r²SCAN predicts that Hf₄Zr₂Sn₃N₄ (hafnium zirconium tin nitride) in Pmm2, orthorhombic has an average volume per atom of 16 Å³/atom. PBEsol predicts that chalcopyrite magnesium germanium arsenide (ε_biax = +1.2% in the (100) plane) has an average volume per atom of 25 Å³/atom. r2SCAN+rVV10 gives Th₂PI₂ in P3̄m1, trigonal an average volume per atom of 33 Å³/atom. r2SCAN+rVV10 gives SrHg2Sn2 in C2/m an average volume per atom of 28 Å³/atom. vdW-DF predicts that BaRhO₆I in P312, trigonal has an average volume per atom of 17 Å³/atom. r²SCAN predicts that MnNb₁₇O₁₈ (manganese niobium oxide) in Pmmm, orthorhombic has an average volume per atom of 12 Å³/atom. r²SCAN gives PdPt₄Zn₅ intermetallic in P4/mmm, tetragonal an average volume per atom of 14 Å³/atom. r2SCAN+rVV10 predicts that orthorhombic Y₂TiO₅ has an average volume per atom of 13 Å³/atom. optB88-vdW predicts that AuSnSb (gold tin antimonide) in F4̄3m, cubic has an average volume per atom of 27 Å³/atom. r²SCAN predicts that Hf₂B₃ (hafnium boride) in Cmcm, orthorhombic has an average volume per atom of 11 Å³/atom. r²SCAN gives SrCaGa in Pnma an average volume per atom of 33 Å³/atom. r2SCAN+U predicts that Ca₃Cu₃(AsO₄)₄ in P2₁/c, monoclinic has an average volume per atom of 13 Å³/atom. As measured, it has a volume of 12.87 Å³/atom (diffraction). HSE06 gives InN in F-43m (at 15 GPa) an average volume per atom of 14 Å³/atom. In experiments on InN (P63mc) at ambient pressure, the volume is 15.39 Å³/atom (diffraction). rVV10 gives ordered Al₀.₅Ga₀.₅Te in Cm, monoclinic (ε_biax = -3% in the (001) plane) an average volume per atom of 31 Å³/atom. r²SCAN predicts that Cs₂RbAg₂F₇ (cesium rubidium silver fluoride) in I4/mmm, tetragonal has an average volume per atom of 19 Å³/atom. HSE06 gives KCu₄S₃ (potassium copper sulfide) in P4/mmm, tetragonal (ε_biax = +2% in the (001) plane) an average volume per atom of 18 Å³/atom. r²SCAN predicts that MgZr₃Zn₂ intermetallic in P4/mmm, tetragonal has an average volume per atom of 19 Å³/atom. r²SCAN predicts that CoPtZnAl intermetallic in F4̄3m, cubic has an average volume per atom of 13 Å³/atom. r²SCAN predicts that L21 Mn₂TiSi has an average volume per atom of 12 Å³/atom. r2SCAN+rVV10 predicts that CrTiSi₃C₅ in P3m1, trigonal (ε_biax = +0.5% in the (0001) plane) has an average volume per atom of 11 Å³/atom. r2SCAN+U predicts that Mn₅O₈ (manganese oxide) in C2/m, monoclinic has an average volume per atom of 12 Å³/atom. Experiment gives it a volume of 10.42 Å³/atom (diffraction). PET-MAD-S 1.6 (machine-learned potential) predicts that Cs₂PbBrI₃ in Immm, orthorhombic has an average volume per atom of 52 Å³/atom. SevenNet-0+D3(BJ) (machine-learned potential) predicts that Cd₂Zn₄SOTe₄ in C2, monoclinic has an average volume per atom of 25 Å³/atom. SevenNet-l3i5 (machine-learned potential) gives CrPt₇ intermetallic in I4/mmm, tetragonal (+1.5% uniaxial strain parallel to [001]) an average volume per atom of 16 Å³/atom.